Gd1 Hf1 Ir2 [Fm-3m, #225]
functional: r²SCAN
volume: 19 Å³/atom

Ca3GeN [Pm-3m]
functional: r²SCAN+rVV10
volume: 22 Å³/atom
experimental value: volume 21.53 Å³/atom (diffraction)

hexagonal ReB2 [P63/mmc], at 12 GPa
functional: PET-MAD-S 1.6 (machine-learned potential)
volume: 9 Å³/atom
experimental value: ReB2 (P63/mmc) at ambient pressure: volume 9.08 Å³/atom (diffraction)

Zr2Br3Cl [Pm]
functional: r²SCAN+rVV10
volume: 25 Å³/atom

Os4 Pd1 Re3 [P-6m2, #187], NM calculation
functional: r²SCAN
volume: 14 Å³/atom

bcc lanthanum metal
functional: WC
volume: 35 Å³/atom
experimental value: La (Fm-3m): volume 37.03 Å³/atom (diffraction)

CH₆B₆As [P-3m1, #164]
functional: r²SCAN
volume: 10 Å³/atom

B2 RuTi
functional: r²SCAN
volume: 14 Å³/atom
experimental value: volume 14.42 Å³/atom (diffraction)

H2 K5 [R-3m, #166]
functional: r²SCAN+rVV10
volume: 42 Å³/atom

Co1 Mg1 O2 [R-3m, #166]
functional: r²SCAN+U
volume: 9 Å³/atom

Nb2TcOs [Fm-3m]
functional: r²SCAN
volume: 16 Å³/atom

Al2 As2 In1 Sb1 [Imm2, #44]
functional: MACE-MPA-0+D3(BJ) (machine-learned potential)
volume: 26 Å³/atom

Br1 F3 Ti1 [P4/mmm, #123]
functional: r²SCAN+rVV10
volume: 18 Å³/atom

Na1 Pr1 Pt1 Sn1 [F-43m, #216]
functional: r²SCAN
volume: 22 Å³/atom

O3 Sb1 Tl1 [P-31m, #162]
functional: r²SCAN+rVV10
volume: 23 Å³/atom
experimental value: O3 Sb1 Tl1 (P6322): volume 17.40 Å³/atom (diffraction)

silver copper selenide [P4/nmm, #129]
functional: r²SCAN
volume: 18 Å³/atom
experimental value: AgCuSe (Pmmn): volume 17.57 Å³/atom (diffraction)

K1 Mn1 O2 [P2₁/m, #11]
functional: r²SCAN+U+rVV10
volume: 13 Å³/atom

Cu1 Fe1 Mn1 S3 [Cm, #8]
functional: r²SCAN
volume: 19 Å³/atom

C1 N1 Zr2 [R3m, #160]
functional: r²SCAN
volume: 16 Å³/atom

AlB2-type plutonium diboride
functional: GGA-PBE
volume: 11 Å³/atom
experimental value: volume 11.57 Å³/atom (diffraction)

cubic perovskite potassium metatantalate, ε_biax = -0.75% in the (001) plane
functional: GGA-PBEsol
volume: 13 Å³/atom
experimental value: unstrained KTaO3 (Pm-3m): volume 12.69 Å³/atom (298 K, diffraction)

rock-salt magnesium selenide
functional: r²SCAN+rVV10
volume: 20 Å³/atom

Co1 Ge2 Ta6 [I4/mcm, #140]
functional: GGA-PBE
volume: 17 Å³/atom

Al1 Li1 Si1 [F-43m, #216]
functional: MS2
volume: 17 Å³/atom
experimental value: volume 17.38 Å³/atom (diffraction)